Calculated properties

NbN2F5 (Imm2) | r2SCAN+rVV10 | ΔE(VB1–VB2): 0.05 eV
Cu2BiLaO2Se2 (P4mm) | r²SCAN | effective LO phonon energy ħω_LO: 27 meV
Cu2BiLaO2S2 (P4mm) | r²SCAN | in-plane (ab) hole effective mass: 1.5 m_0
MoMg3N4(120) surface (Pmn21) | r²SCAN | γ_surf: 1.33 J/m²
Sc2Si9B36C (Cm) | r²SCAN | Pugh's ductility index (B/G): 1.24 | longitudinal sound velocity: 11.8 km/s | S-wave velocity VS: 7.34 km/s | mean acoustic wave velocity: 8.08 km/s | Debye temp.: 1119 K | minimum phonon thermal conductivity: 3.2 W/m-K
Al3Cu4 (R-3) | r²SCAN | real part ε1 of the complex permittivity for 633 nm light: -5.6 | Im(ε) at 633 nm: 36
Na2H (Ibam) | r2SCAN+rVV10 | photon-energy span of the optically clear window above the lowest-lying plasmon mode: 1.29 eV | width of the hyperbolic energy window: 0.18 eV | chroma: 2 | L*: 76 | redness (a*): 0.00 | b* component in CIE L*a*b* color space: -2
Ti3C2Sb (P63/mmc) | r²SCAN (remark: metallic, and in good metals electrons carry most of the heat) | Pugh's ductility index (B/G): 1.74 | longitudinal sound velocity: 7.04 km/s | S-wave velocity VS: 4.01 km/s | mean acoustic wave velocity: 4.46 km/s | Debye temp.: 561 K | minimum phonon thermal conductivity: 1.5 W/m-K
a-La0.5Ti0.5O1.07N0.46 in contact with 1L-MoS2 | dielectric-dependent PBE0 (remark: a learned potential made the glass; this method failed its lab check) | calculated energy gap of the insulator: 3.818 eV
NiPtSi(100) surface (P4/nmm), thickness t = 12.4 Å | r2SCAN+rVV10 | γ_surf: 2.29 J/m²
alpha-SnSe (Pnma) | PBEsol0 | calculated Eg (direct): 1.904 eV [experiment: smallest direct gap 1.07 eV (orthorhombic (GeS-type, Pnma), single crystal, 20 K, photoreflectance)]
Cr2Tl2AsS6 (C2/m) | r2SCAN with spin–orbit coupling | μ_orb of Cr (spins ∥ b): -0.022 μ_B